Measured properties

AgPt3 (Pm-3m, 4 atoms per cell, diffraction) | measured | unit cell volume 59.32 Å³